Formula & Symmetry & Case & Method & Volume [A^3/atom] & experiment \\
\hline
Ta2AlC & R-3m & - & HSE06 & 15 & - \\
CaSnC2O6 & R-3 & - & TM & 13 & - \\
C15H17AuBrN5 & P-1 & - & r²SCAN+rVV10 & 11 & - \\
IrAgCu2Al4 & P3m1 & - & HSE06 & 15 & - \\
Ga2Al4P3As3 & Pm & -0.5% equibiaxial strain in (001) & MACE-MPA-0+D3(BJ) (machine-learned potential) & 21 & - \\
Ga10Ge2O19 & P1 & - & r2SCAN & 13 & - \\
MgAl2P2 & P6_3/mmc & - & PBEsol+D3(BJ) & 19 & - \\
Rh4CuAl5 & P-6m2 & - & HSE06 & 14 & - \\
HfMnRh2 & Fm-3m & - & r2SCAN & 16 & - \\
C14H12F4I2N2 & P21/c & - & HSE06+D3 & 12 & volume 12.43 Å³/atom (123 K, diffraction) \\
cubic perovskite strontium metasilicate & - & - & revTPSS & 10 & SrSiO3 (C2/c): volume 14.87 Å³/atom (293 K, diffraction) \\
Yb3Ga8 & Immm & - & r2SCAN & 20 & - \\
Fe6Ge2Si & P-62m & - & r2SCAN & 12 & - \\
ordered Mg0.5Zn0.5SiP2 & I-4 & - & N12 & 19 & - \\
Ra2AgBr6 & P2_1/c & - & r²SCAN+rVV10 & 34 & - \\
K2S3 & Cmc21 & - & r2SCAN & 27 & volume 27.08 Å³/atom (diffraction) \\
Ga2AlP3 & C222 & - & r2SCAN & 20 & - \\
rhombohedral aluminum carbide & - & - & r²SCANh & 11 & volume 11.42 Å³/atom (diffraction) \\
Ti4NiAg & P4/mmm & - & optPBE-vdW & 16 & - \\
CaLaPS & R3m & - & AM05 & 25 & - \\
La5Sn2 & C2/c & - & r2SCAN & 34 & - \\
YAuCuSi2 & I-4m2 & - & PET-OMAD-S (machine-learned potential) & 17 & - \\
Ta4Co8CuAl3 & Pm-3m & - & r2SCAN & 13 & - \\
AlP (aluminum phosphide) & P4_2/mnm & - & r2SCAN & 21 & - \\